{"compound": "double perovskite La₂ZnIrO₆", "method": "HSE06", "maximum magnitude of the atomic-sphere moment μ(Ir) [Bohr magnetons]": 0.51, "expt.": "ordered moment = 0.87 μB (monoclinic double perovskite, for Ir, 1.8 K, neutron powder diffraction)"}
{"compound": "wolframite-type MgMoO₄", "system": "Mo-site vacancy (V_Mo)", "method": "r2SCAN with HSE06 band edges", "N_unpaired (q = +4)": 2, "N_unpaired (q = +3)": 1, "N_unpaired (q = +2)": 0.00, "N_unpaired (q = +1)": 1, "N_unpaired (q = 0)": 0.00, "N_unpaired (q = -1)": 1}
{"compound": "RbLuMnTe₃", "space_group": "Cmcm", "method": "r2SCAN+rVV10", "a-axis electron effective mass [m_e]": 1.3, "electron mass parallel to the c-axis [m_e]": 1.3, "electron effective mass me* along the b direction [m_e]": 7.3}
{"compound": "ZnGa₂O₄ (100) deposited on SiSe₂ (110), fit 2", "method": "r2SCAN+rVV10", "d_min (film–substrate) [Å]": 2.77}
{"compound": "Na₂LiIBr₆", "space_group": "P1", "method": "r2SCAN + SOC", "magnitude of the valence-band spin splitting [meV]": 17, "spin-splitting coefficient αVB [eV Å]": 0.20, "conduction-band spin splitting Δc [meV]": 19}
{"compound": "HfO2", "space_group": "Pca21", "system": "Al on Hf's site next to Mg on Hf's site", "method": "HSE06", "remark": "the host may rearrange around Al_Hf–Mg_Hf(0); the host may rearrange around Mg_Hf(0)", "association energy for neutral pair from neutral constituents (energy released on pairing) [eV]": 1.30}
{"compound": "C₅H₉CuNO₅", "space_group": "P-1", "method": "HSE06", "maximum magnitude of the atomic-sphere moment μ(Cu) [Bohr magnetons]": 0.76}
{"compound": "Sc₃ZnGa₂", "space_group": "P4/mmm", "method": "PBEsol", "bulk resistivity at room temperature [μΩ·cm]": 27.5}